Within r²SCAN+rVV10, monoclinic lanthanum yttrium scandium telluride LaY2ScTe4 (space group P2/m) is found to have a volume of 29 Å³ per atom.

Within DFT-r2SCAN, YSc3AlN5 (space group Imm2) is found to have a volume of 12 Å³ per atom.

Within DFT-r2SCAN, orthorhombic intermetallic Gd2Cu2Sn (space group Cmmm) is found to have a volume of 22 Å³ per atom.

rhombohedral Al2GaMnSb3Se (space group R3m) was studied in DFT-HSE06, where its volume equals 29 Å³ per atom.

monoclinic zirconium tantalum carbide ZrTa5C6 (space group C2/m) was studied in DFT-r2SCAN, where its volume equals 11 Å³ per atom.

Within DFT-r2SCAN, orthorhombic intermetallic V3Ru2Pt3 (space group Immm) is found to have a volume of 14 Å³ per atom.

orthorhombic silver aluminum sulfide AgAlS2 (space group Amm2) was studied in DFT-PBEsol, where its volume equals 21 Å³ per atom. Experimentally, AgAlS2 (P3m1) has a volume of 18.14 Å³/atom (diffraction).

Ti5CN4 (space group I4/mmm) was studied in DFT-PBEsol, where its volume equals 9 Å³ per atom.

tetragonal intermetallic Sc8Zr2ZnHg (space group I4/mmm) (-1% uniaxial strain along [110]) was studied in DFT-r2SCAN, where its volume equals 23 Å³ per atom.

Within r²SCAN+rVV10, trigonal Ge3Se4 (space group P3) is found to have a volume of 27 Å³ per atom.

monoclinic gallium germanide Ga3Ge2 (space group C2/m) was studied in DFT-r2SCAN, where its volume equals 21 Å³ per atom.

Within r²SCAN+rVV10, tetragonal Mg2CuGeSe4 (space group I-42m) is found to have a volume of 25 Å³ per atom.

Within DFT (LDA), orthorhombic AgH2OCl (space group Pmma) is found to have a volume of 12 Å³ per atom.

Within r²SCAN+rVV10, Ta2NiTeSe4 (space group Cmcm) is found to have a volume of 23 Å³ per atom.

Within GAM, tetragonal beryllium cadmium mercury telluride BeCdHg2Te4 (space group I-4) is found to have a volume of 35 Å³ per atom.

Within r²SCAN+rVV10, orthorhombic Co2CaAsN (space group Cmcm) is found to have a volume of 13 Å³ per atom.